First-principles data

- K₂PbPuTe₄ (space group P2/m): r²SCAN+rVV10 electron mass 14° off the c-axis 16 m_e, electron m* (∥ b) 19 m_e, conduction-band effective mass 14° off the bc-plane normal 34 m_e
- SrSnS₃ (space group Pnma), F on the S site (F_S), site 4c at 0.2 0.25 0.79, in the growth that favours it most: r²SCAN with HSE06 band edges formation energy in the +1 charge state with the Fermi level at the valence band maximum 0.14 eV, formation energy in the -1 charge state with the Fermi level at the valence band maximum 2.93 eV
- Y₂HfIr₄Si₃ (space group P4̄m2): r2SCAN average volume per atom 17.6 Å3/atom
- argutite (GeO₂), C on the O site (C_O), in the growth that favours it most: r²SCAN with HSE06 band edges (remark: further charges may be stable) formation energy in the 0 charge state with the Fermi level at the valence band maximum 4.88 eV, formation energy in the -1 charge state with the Fermi level at the valence band maximum 7.08 eV
- Ga₈Ti₇RuO₂₈ (space group P1): HSE06 calculated E_g 2.87 eV
- (010)-oriented Ca₃Ni₂Ga₄ surface (space group C2/m), 4.3 Å film: PET-OMat-S (machine-learned potential) E_surf 0.80 J m⁻²
- double perovskite Ca₂ScSbO₆, hole-type charge carriers: r²SCAN + SOC thermoelectric power (TEP) at 300 K with doping of 1e+18 per cubic centimetre 769 μV K⁻¹, thermoelectric power (TEP) at 300 K with doping of 1e+19 per cubic centimetre 571 μV K⁻¹, thermoelectric power (TEP) at 300 K with doping of 1e+20 per cubic centimetre 374 μV K⁻¹, thermoelectric power (TEP) at 300 K with doping of 1e+21 per cubic centimetre 186 μV K⁻¹
- L12 FePt₃, +1.6% biaxial strain in the (001) plane, other dimensions held: r2SCAN (remark: not the ground state) lowest zone-center optical phonon frequency (negative if imaginary) 93.58 cm⁻¹
- K₃MgZnBiO₆ (space group C2): HSE06 calculated E_g 3.30 eV
- YBiSe₃ (space group R3m): r²SCAN and r²SCAN+rVV10 maximum Pockels coefficient r_max 15.8 pm/V, max. electro-optic FOM (n³r) 427 pm/V, maximum electro-optic figure of merit n³r/ε (ε along the field) 30.6 pm/V
- roterbärite (BiCuPdSe₃), Ho on the Bi site (Ho_Bi), in the growth that favours it most: r²SCAN with HSE06 band edges defect formation enthalpy with the Fermi energy at midgap 1.16 eV
- LaY₄Al₂ (space group R3̄m): r2SCAN 5d orbital population per La atom (occupied states) 2.3, band center ε_5d − E_F of occupied La states -1.61 eV, 4f orbital population per La atom (occupied states) 0.1, band center ε_4f − E_F of occupied La states -0.92 eV, 4d orbital population per Y atom (occupied states) 2.0, band center ε_4d − E_F of occupied Y states -1.19 eV
- AgAl₀.₁Ga₀.₉O₂ (space group R3̄m), substitutionally disordered alloy: r2SCAN average volume per atom 11.9 Å3/atom
- La₂Cu₄Ga₃Sn (space group P4̄m2): r2SCAN 4s orbital population per Ga atom (occupied states) 1.3, band center ε_4s − E_F of occupied Ga states -6.28 eV, 4p orbital population per Ga atom (occupied states) 2.5, band center ε_4p − E_F of occupied Ga states -2.37 eV, 5s orbital population per Sn atom (occupied states) 1.3, band center ε_5s − E_F of occupied Sn states -7.64 eV
- LaWN₃ (space group Amm2): r2SCAN g(E_F) 0.065 per eV per atom
- alpha-AgGaO2 (space group R-3m): rVV10 aggregate shear modulus 45.3 GPa, E_iso 122 GPa, Poisson's ratio (polycrystalline average) 0.352, single-crystal elastic constant C11 221 GPa, single-crystal elastic constant C12 81.2 GPa, single-crystal elastic constant C13 69.4 GPa
- chalcopyrite ZnSiN₂, temperature: 300, mass of: Si, mass: 72.6: Boltzmann equation in r²SCAN, with Si's mass set to 72.6 share of κ_lat due to interband phonon tunnelling at 300 K (r2SCAN, Boltzmann equation, mass substitution on one element) 0.36 %, four-phonon scattering fraction for heat-carrying modes at 300 K from the Boltzmann transport equation with r2SCAN and an altered atomic mass for one element 3.2 %, phonon MFP at 50% κ_L accumulation at 300 K from the r2SCAN BTE with the atomic mass of one element modified 324.3 nm, r2SCAN phonon thermal conductivity in the a direction at 300 K from Boltzmann transport theory with one element's mass artificially altered 60.33 W m-1 K-1, r2SCAN lattice thermal conductivity κ_lat in the b direction at 300 K from the Boltzmann transport equation with one element's mass altered 60.33 W m-1 K-1, κ_L along c at 300 K (r2SCAN BTE, mass of one atomic species changed) 70.01 W m-1 K-1
- Na2YSbO (space group P4/mmm): r2SCAN density 4.60 g/cm^3, signed distance to the hull of all other phases (positive above) 146 meV per atom, cohesive energy E_c 3.97 eV/atom, D(E_F) 0.01 per eV per atom
- Rh3Ir4 (space group I4/mmm): r2SCAN minimum Ir–Ir interatomic distance 2.69 Å, nearest-neighbour bond length d(Rh–Ir) 2.70 Å, minimum Rh–Rh interatomic distance 2.71 Å
- Sr3HfGe2O9 (space group P-3m1), Ga substituting for Ge, 1 in 6: HSE06 (remark: doubtful) total spin magnetic moment of the cell 0.250 μ_B, maximum local spin moment 0.016 μ_B
- ordered Ba₀.₅Ca₀.₅Au₂ (space group P6/mmm): r2SCAN D(E_F) with spin-orbit interaction 0.29 per eV per atom
- Pd₃In (space group Pm3̄m), Pt on the In site (Pt_In), 25% Pt: BEEF-vdW near-Fermi-level density of states (DOS, window half-width ≈ 0.4 eV) 0.954 states/eV per atom
- FeBr2 (space group P-3m1): PBE spin moment of iron 3.48 μ_B [experiment: ordered moment 4.2 μB (for Fe, 4.2 K)]
- USb₂ (space group P4/nmm), +1.5% uniaxial strain along [100]: PBEsol near-Fermi-level density of states (DOS, window half-width ≈ 0.4 eV) 2.138 states/eV per atom, maximum local spin moment 1.825 μ_B, energy difference ΔE with respect to the unstrained lattice 0.831 meV per atom, applied uniaxial stress (σ > 0 for tension) 0.752 GPa [experiment: unstrained USb2 (P4/nmm): ordered moment 1.88 μB (for U)]